Task: estimate the PBEsol result for BaMg2P2 (space group P-3m1).
Answer: c33 104.9 GPa, c44 46.09 GPa, Poisson's ratio (Voigt–Reuss–Hill average) 0.210, polycrystalline longitudinal elastic wave velocity vl 5.659 km/s, speed of sound (shear waves, polycrystal) 3.428 km/s and Debye temperature from elastic constants 388.4 K

Q: What does WC give for LiYS2 (space group R-3m)?
A: The c33 is 76.95 GPa, the c44 is 27.29 GPa, the Poisson's ratio (Voigt–Reuss–Hill average) is 0.230, the polycrystalline longitudinal elastic wave velocity vl is 5.447 km/s, the speed of sound (shear waves, polycrystal) is 3.227 km/s and the Debye temperature from elastic constants is 393.5 K.

Q: What does PBEsol give for MoSiAs (space group P4/nmm)?
A: The c33 is 308.9 GPa, the c44 is 95.08 GPa, the Poisson's ratio (Voigt–Reuss–Hill average) is 0.283, the polycrystalline longitudinal elastic wave velocity vl is 6.391 km/s, the speed of sound (shear waves, polycrystal) is 3.514 km/s and the Debye temperature from elastic constants is 471.8 K.

Q: What does PBE+D3(BJ) give for AlBNP (space group R3m)?
A: The c33 is 407.2 GPa, the c44 is 84.98 GPa, the Poisson's ratio (Voigt–Reuss–Hill average) is 0.216, the polycrystalline longitudinal elastic wave velocity vl is 10.49 km/s, the speed of sound (shear waves, polycrystal) is 6.311 km/s and the Debye temperature from elastic constants is 924.4 K.

Q: What does PBEsol give for In2GaP2As (space group I-4m2)?
A: The c33 is 99.39 GPa, the c44 is 43.96 GPa, the Poisson's ratio (Voigt–Reuss–Hill average) is 0.283, the Vickers hardness predicted by an empirical model is 5.170 GPa, the polycrystalline longitudinal elastic wave velocity vl is 4.779 km/s and the speed of sound (shear waves, polycrystal) is 2.631 km/s.

Q: What does PBEsol give for hexagonal LaCl3 (space group P63/m)?
A: The c33 is 73.75 GPa, the c44 is 26.56 GPa, the Poisson's ratio (Voigt–Reuss–Hill average) is 0.277, the polycrystalline longitudinal elastic wave velocity vl is 3.948 km/s, the speed of sound (shear waves, polycrystal) is 2.191 km/s and the Debye temperature from elastic constants is 246.1 K.
Measurements on it find a Debye temperature of 239 K (calorimetric, relaxation calorimetry).

Task: estimate the PBEsol result for SrGaSnH (space group P3m1) (-0.8% biaxial strain in the (0001) plane).
Answer: c33 55.67 GPa, c44 33.41 GPa, energy difference ΔE with respect to the unstrained lattice 1.192 meV per atom, avg. in-plane stress (+ = tension) -1.045 GPa, Poisson's ratio (Voigt–Reuss–Hill average) 0.203 and polycrystalline longitudinal elastic wave velocity vl 4.125 km/s

Task: estimate the PBE+D3(BJ) result for berndtite (SnS2) (space group P-3m1).
Answer: c33 29.82 GPa, c44 11.32 GPa and Poisson's ratio (Voigt–Reuss–Hill average) 0.233
When SnS2 (P-3m1) is measured, the C33 is 39 GPa (2H (also labelled 1T), trigonal berndtite, single crystal, 295 K, rho*v_L^2 from time-domain Brillouin scattering velocity).

Task: estimate the LDA result for L10 PdAu.
Answer: c33 230.5 GPa, c44 91.75 GPa, direction-averaged Drude plasma frequency 6.620 eV, in-plane Drude plasma frequency 6.791 eV, intraband plasma energy for polarisation parallel to the c axis 6.266 eV and orientationally averaged ρλ figure of merit 8.919 10⁻¹⁶ Ω m²

Q: What does PBEsol give for ZnO?
A: The c33 is 216.3 GPa, the c44 is 35.27 GPa, the Poisson's ratio (Voigt–Reuss–Hill average) is 0.377, the polycrystalline longitudinal elastic wave velocity vl is 5.903 km/s, the speed of sound (shear waves, polycrystal) is 2.624 km/s and the Debye temperature from elastic constants is 387.3 K.
Experimentally, it has a C33 of 209.5 GPa (300 K), a C44 of 42.47 GPa, a Poisson's ratio of 0.36 (polycrystal, 298 K), a longitudinal speed of sound of 6.37 km/s (303 K), a transverse speed of sound of 2.86 km/s (298 K) and a Debye temperature of 440 K (calorimetric, adiabatic calorimetry below 20 K).

Task: estimate the r2SCAN result for Nb3MoN4 (space group P-6m2).
Answer: c33 646.4 GPa, c44 168.6 GPa, Poisson's ratio (Voigt–Reuss–Hill average) 0.261, polycrystalline longitudinal elastic wave velocity vl 8.365 km/s, speed of sound (shear waves, polycrystal) 4.754 km/s and Debye temperature from elastic constants 718.6 K

Q: What does revPBE give for Ge3C (space group P-4m2)?
A: The c33 is 156.1 GPa, the c44 is 72.45 GPa, the Poisson's ratio (Voigt–Reuss–Hill average) is 0.211, the Vickers hardness predicted by an empirical model is 8.792 GPa, the polycrystalline longitudinal elastic wave velocity vl is 5.523 km/s and the speed of sound (shear waves, polycrystal) is 3.343 km/s.